Calculated properties

CaAl2Si2-type BaMg<sub>2</sub>As<sub>2</sub> by HSE06@PBE => calculated electronic band gap 1.7 eV
antifluorite Rb2S [Fm-3m] by DFT-HSE06 => calculated electronic band gap 3.0 eV
zincblende CdS by DFT (LDA) => average volume per atom 24 Å3/atom [expt.: volume 24.81 Å³/atom (diffraction)]
hexagonal Ta<sub>4</sub>BeB<sub>7</sub> [P-6m2, hexagonal] by DFT-r2SCAN => crystal density 12.07 g cm⁻³, signed distance to the hull of all other phases (positive above) 32 meV atom⁻¹, atomisation energy per atom 7.29 eV per atom, D(E<sub>F</sub>) 0.22 per eV per atom